Calculated properties

When orthorhombic FeOCl [Pmmn] is calculated with r2SCANh, the spin moment of Fe is 3.88 μB. Experimentally, Fe (Im-3m) has an ordered moment of 2.2 μB (bcc, for Fe, 0 K, neutron diffraction). When ferrite (Fe) is calculated with r2SCAN, the spin moment of Fe is 2.79 μB. Experiment gives FeLuO3 (P63cm) an ordered moment of 2.84 μB (for Fe, 6 K, neutron diffraction). We ran BEEF-vdW on orthorhombic FeLuO₃ [Pnma] and found that its spin moment of Fe is 3.63 μB. In the lab, AlFe (Pm-3m) shows an ordered moment of 0 μB (for Fe). When CsCl-type AlFe is calculated with B3LYP, the spin moment of Fe is 2.66 μB. Experimentally, FeI2 (P-3m1) has an ordered moment of 3.7 μB (CdI2 type, for Fe). When FeI2 [P-3m1] is calculated with MS2, the spin moment of Fe is 0.00 μB.